First-principles data

DFT (PBE) gives α-Ti in P63/mmc a D(E) averaged from about 0.2 eV below to about 0.2 eV above E_F of 1.043 states/eV per atom and a mean carrier speed at the Fermi energy of 2.792 10⁵ m/s.

DFT (PBE) gives gray tin (tin) (uniaxial strain ε = +1% along [111]) a D(E) averaged from about 0.2 eV below to about 0.2 eV above E_F of 0.077 states/eV per atom, an E_strained − E_unstrained of 0.626 meV per atom and a uniaxial stress (tension positive) of 0.531 GPa.

DFT-LDA gives RuIr in No. 187 a D(E) averaged from about 0.2 eV below to about 0.2 eV above E_F of 0.849 states/eV per atom.

LDA (VWN) predicts that NiCuRu in P3m1 has a D(E) averaged from about 0.2 eV below to about 0.2 eV above E_F of 1.138 states/eV per atom and a mean carrier speed at the Fermi energy of 3.093 10⁵ m/s.

vdW-DF-cx gives WSiC2 in No. 115 (lattice parameters set to TiSiC2 values) a D(E) averaged from about 0.2 eV below to about 0.2 eV above E_F of 0.467 states/eV per atom.

DFT-LDA gives MoRu2Al in No. 225 a D(E) averaged from about 0.2 eV below to about 0.2 eV above E_F of 1.067 states/eV per atom, a mean carrier speed at the Fermi energy of 2.420 10⁵ m/s, a polycrystalline shear modulus in the Voigt-Reuss-Hill approximation of 100.6 GPa, a Young's modulus E in the Hill approximation of 269.4 GPa, an elastic stiffness constant C11 of 380.1 GPa and an elastic stiffness constant C12 of 228.9 GPa.

DFT (PBE) gives NbTaMo in I4mm (on the lattice of NbWMo) a D(E) averaged from about 0.2 eV below to about 0.2 eV above E_F of 0.878 states/eV per atom and a mean carrier speed at the Fermi energy of 5.336 10⁵ m/s.

DFT (PBE) gives the (11-20) facet of NiFe in No. 187 (d_slab = 6.2 Å) a D(E) averaged from about 0.2 eV below to about 0.2 eV above E_F of 0.997 states/eV per atom and a largest on-site spin moment of 3.108 μ_B.

r2SCAN meta-GGA predicts that potarite (PdHg) in No. 123 has a D(E) averaged from about 0.2 eV below to about 0.2 eV above E_F of 0.256 states/eV per atom, a mean carrier speed at the Fermi energy of 10.43 10⁵ m/s, a polycrystalline shear modulus in the Voigt-Reuss-Hill approximation of 32.79 GPa, a Young's modulus E in the Hill approximation of 90.73 GPa, an elastic stiffness constant C11 of 168.6 GPa and an elastic stiffness constant C12 of 99.63 GPa.

r2SCAN meta-GGA predicts that theta-TaN in P-6m2 (+3% uniaxial strain along [0001]) has a D(E) averaged from about 0.2 eV below to about 0.2 eV above E_F of 0.027 states/eV per atom, an E_strained − E_unstrained of 23.31 meV per atom and a uniaxial stress (tension positive) of 22.75 GPa.

DFT (PBEsol) gives hexagonal close-packed zinc (biaxially strained by +1.5% in the (11-20) plane) a D(E) averaged from about 0.2 eV below to about 0.2 eV above E_F of 0.199 states/eV per atom, a mean carrier speed at the Fermi energy of 14.34 10⁵ m/s, a free-carrier plasma energy averaged over all directions of 9.216 eV, a mean ρ_0 × λ over crystal directions of 9.061 10⁻¹⁶ Ω m² and a half-trace of the in-plane stress tensor (compression negative) of 2.623 GPa. Measurements on unstrained Zn (P63/mmc) find a plasma energy of 10 eV.

r2SCAN meta-GGA predicts that TaNbN in P4/nmm has a D(E) averaged from about 0.2 eV below to about 0.2 eV above E_F of 0.533 states/eV per atom.

rev-vdW-DF2 predicts that an atomically thin sheet of iron(II) bromide (parallel bilayer, Br-on-Fe stacking) has a D(E) averaged from about 0.2 eV below to about 0.2 eV above E_F of 0.940 states/eV per atom, a spin polarization near E_F of -100 % and a largest on-site spin moment of 3.452 μ_B.

r2SCAN meta-GGA predicts that PdNiSi2 in No. 31 ([001], [100] shear strain component = +5.4%) has a D(E) averaged from about 0.2 eV below to about 0.2 eV above E_F of 0.300 states/eV per atom.

DFT-LDA gives rock-salt yttrium monosulfide in No. 225 a D(E) averaged from about 0.2 eV below to about 0.2 eV above E_F of 0.426 states/eV per atom, a mean carrier speed at the Fermi energy of 9.230 10⁵ m/s, a polycrystalline shear modulus in the Voigt-Reuss-Hill approximation of 52.84 GPa, a Young's modulus E in the Hill approximation of 136.9 GPa, an elastic stiffness constant C11 of 281.3 GPa and an elastic stiffness constant C12 of 26.34 GPa. In the lab, it shows a shear modulus of 48.88 GPa (NaCl type, polycrystal), a Young's modulus of 125.5 GPa (single crystal, isotropic average of ultrasonic single-crystal elastic constants), a C11 of 250 GPa and a C12 of 20 GPa.

LDA (VWN) predicts that NiB in Cmcm (at 12 GPa) has a D(E) averaged from about 0.2 eV below to about 0.2 eV above E_F of 0.267 states/eV per atom and a mean carrier speed at the Fermi energy of 4.989 10⁵ m/s.

PBE+D3(BJ) predicts that NiAs-type AuSn (pressurized to 6 GPa) has a D(E) averaged from about 0.2 eV below to about 0.2 eV above E_F of 0.318 states/eV per atom and a mean carrier speed at the Fermi energy of 11.54 10⁵ m/s.

DFT (PBEsol) predicts that α-germanium has a D(E) averaged from about 0.2 eV below to about 0.2 eV above E_F of 0.018 states/eV per atom, a polycrystalline shear modulus in the Voigt-Reuss-Hill approximation of 48.07 GPa, a Young's modulus E in the Hill approximation of 116.6 GPa, an energy with respect to the hexagonal diamond structure of -16.87 meV per atom, a Poisson's ratio ν_H in the Hill approximation of 0.213 and a H_V (empirical estimate) of 7.259 GPa. Measurements on Ge (Fd-3m) find a shear modulus of 55.3 GPa, a Young's modulus of 141 GPa (single crystal), a Poisson's ratio of 0.27 (diamond, 300 K) and a Vickers hardness of 780 kgf/mm² (diamond).

DFT (PBE) predicts that bcc vanadium has a D(E) averaged from about 0.2 eV below to about 0.2 eV above E_F of 1.707 states/eV per atom, a mean carrier speed at the Fermi energy of 4.086 10⁵ m/s, a free-carrier plasma energy averaged over all directions of 8.425 eV, a mean ρ_0 × λ over crystal directions of 3.365 10⁻¹⁶ Ω m², a polycrystalline shear modulus in the Voigt-Reuss-Hill approximation of 41.47 GPa and a Young's modulus E in the Hill approximation of 115.8 GPa. In the lab, it shows a plasma energy of 5.29 eV (from infrared Drude fit, optical), a shear modulus of 48.1 GPa (ultrasonic) and a Young's modulus of 134 GPa.

optB88-vdW gives ordered Zr0.2Ti0.8N in No. 71 a D(E) averaged from about 0.2 eV below to about 0.2 eV above E_F of 0.410 states/eV per atom.

DFT (PBEsol) gives RuCoAl2 in P4/mmm a D(E) averaged from about 0.2 eV below to about 0.2 eV above E_F of 0.569 states/eV per atom, a mean carrier speed at the Fermi energy of 3.838 10⁵ m/s, a polycrystalline shear modulus in the Voigt-Reuss-Hill approximation of 117.4 GPa, a Young's modulus E in the Hill approximation of 295.4 GPa, an elastic stiffness constant C11 of 321.0 GPa and an elastic stiffness constant C12 of 135.8 GPa.

DFT (PBE) predicts that fluorite-type lutetium dihydride has a D(E) averaged from about 0.2 eV below to about 0.2 eV above E_F of 0.194 states/eV per atom and a mean carrier speed at the Fermi energy of 7.176 10⁵ m/s.

DFT (PBE) predicts that δ′-NbN in P63/mmc has a D(E) averaged from about 0.2 eV below to about 0.2 eV above E_F of 0.199 states/eV per atom and a mean carrier speed at the Fermi energy of 4.469 10⁵ m/s.

DFT-LDA gives A15 Ta3Au in Pm-3n a D(E) averaged from about 0.2 eV below to about 0.2 eV above E_F of 1.338 states/eV per atom.

DFT (PBE) predicts that TaNbMoC2 in No. 160 has a D(E) averaged from about 0.2 eV below to about 0.2 eV above E_F of 0.512 states/eV per atom.

DFT (PBE) gives Zr2MoN in No. 194 a D(E) averaged from about 0.2 eV below to about 0.2 eV above E_F of 1.052 states/eV per atom.

DFT (PBE) gives RuNi in No. 123 a D(E) averaged from about 0.2 eV below to about 0.2 eV above E_F of 1.424 states/eV per atom, a free-carrier plasma energy averaged over all directions of 7.265 eV, an in-plane Drude plasma frequency of 7.465 eV, a c-axis Drude plasma frequency of 6.849 eV, a mean ρ_0 × λ over crystal directions of 4.516 10⁻¹⁶ Ω m² and an ab-plane ρ × λ of 4.461 10⁻¹⁶ Ω m².

DFT (PBEsol) gives NbSiAs in No. 129 ((001) in-plane biaxial strain of -3.6%, no out-of-plane cell relaxation) a D(E) averaged from about 0.2 eV below to about 0.2 eV above E_F of 0.180 states/eV per atom, a free-carrier plasma energy averaged over all directions of 2.412 eV, an in-plane Drude plasma frequency of 2.484 eV, a c-axis Drude plasma frequency of 2.262 eV, a mean ρ_0 × λ over crystal directions of 39.74 10⁻¹⁶ Ω m² and an ab-plane ρ × λ of 36.39 10⁻¹⁶ Ω m².

LDA+SOC predicts that MoW2 in No. 164 has a D(E) averaged from about 0.2 eV below to about 0.2 eV above E_F of 0.506 states/eV per atom and a mean carrier speed at the Fermi energy of 7.580 10⁵ m/s.

DFT (PBEsol) gives MoSiC2 in No. 186 a D(E) averaged from about 0.2 eV below to about 0.2 eV above E_F of 0.352 states/eV per atom, a polycrystalline shear modulus in the Voigt-Reuss-Hill approximation of 102.5 GPa, a Young's modulus E in the Hill approximation of 266.6 GPa, an elastic stiffness constant C11 of 377.9 GPa, an elastic stiffness constant C12 of 154.1 GPa and an elastic stiffness constant C13 of 124.0 GPa.

DFT (PBE) gives rock-salt ZrC in Fm-3m (+3% biaxial strain in the (001) plane) a D(E) averaged from about 0.2 eV below to about 0.2 eV above E_F of 0.149 states/eV per atom, a free-carrier plasma energy averaged over all directions of 3.231 eV, an in-plane Drude plasma frequency of 3.256 eV, a c-axis Drude plasma frequency of 3.180 eV, a mean ρ_0 × λ over crystal directions of 29.65 10⁻¹⁶ Ω m² and an ab-plane ρ × λ of 28.72 10⁻¹⁶ Ω m².

DFT (PBEsol) gives face-centered cubic silver (biaxially strained by +0.75% in the (001) plane) a D(E) averaged from about 0.2 eV below to about 0.2 eV above E_F of 0.264 states/eV per atom, a mean carrier speed at the Fermi energy of 14.18 10⁵ m/s, a free-carrier plasma energy averaged over all directions of 9.175 eV, an in-plane Drude plasma frequency of 9.174 eV, a c-axis Drude plasma frequency of 9.178 eV and a mean ρ_0 × λ over crystal directions of 8.369 10⁻¹⁶ Ω m². Experiment gives unstrained Ag (Fm-3m) a plasma energy of 9.1 eV (Drude model parameter) and a plasma energy of 9.2 eV (optical constants).